vdW-DF-C09 gives monoclinic Cu$_{4}$AuIn [C2/m, no. 12] a volume of 14.1 Å³/atom.

r2SCAN+U predicts that elpasolite Cs$_{2}$NaUCl$_{6}$ has a volume of 33.0 Å³/atom.

rMS-RPBEl gives orthorhombic InAlPAs [Pmm2, no. 25] a volume of 24.7 Å³/atom.

MACE-MPA-0 (machine-learned potential) gives tetragonal In$_{2}$PSb [P$\bar{4}$m2, no. 115] a volume of 25.2 Å³/atom.

r2SCAN+SOC predicts that RbGeH2 [C2] has a volume of 24.7 Å³/atom.

In experiments on Rb2S (Fm-3m), the volume is 37.31 Å³/atom (diffraction). AM05 gives antifluorite Rb$_{2}$S a volume of 39.0 Å³/atom.

r²SCAN predicts that rhombohedral PtGaO$_{2}$ [R$\bar{3}$m, no. 166] has a volume of 11.2 Å³/atom.

SOGGA11 gives rhombohedral GeSiC$_{2}$ [R3m, no. 160] a volume of 11.5 Å³/atom.

GGA-PBEsol gives In4GaAl3As8 [P-4m2] a volume of 25.3 Å³/atom.

r²SCAN gives Ba2Mg4Zn3Al [P-4m2] a volume of 26.7 Å³/atom.

r²SCAN gives hexagonal CaRh$_{6}$Si$_{4}$ [P$\bar{6}$m2, no. 187] a volume of 14.4 Å³/atom.

r²SCAN predicts that monoclinic CdAlSiN$_{3}$ [P2$_{1}$, no. 4] ((100) biaxial strain, ε = +1.5%) has a volume of 11.6 Å³/atom.

r²SCAN predicts that triclinic Y$_{3}$NiHfN$_{5}$ [P$\bar{1}$, no. 2] has a volume of 12.7 Å³/atom.

PET-OMat-S (machine-learned potential) predicts that orthorhombic Mn$_{3}$Co$_{2}$Ni$_{7}$ [Pmmm, no. 47] (uniaxially strained by -2.25% along [100]) has a volume of 11.2 Å³/atom.

r²SCAN predicts that Ca3Ag4 [R-3] has a volume of 24.3 Å³/atom.

r2SCAN+rVV10 gives monoclinic CsNiScS$_{3}$ [P2$_{1}$/m, no. 11] a volume of 24.7 Å³/atom.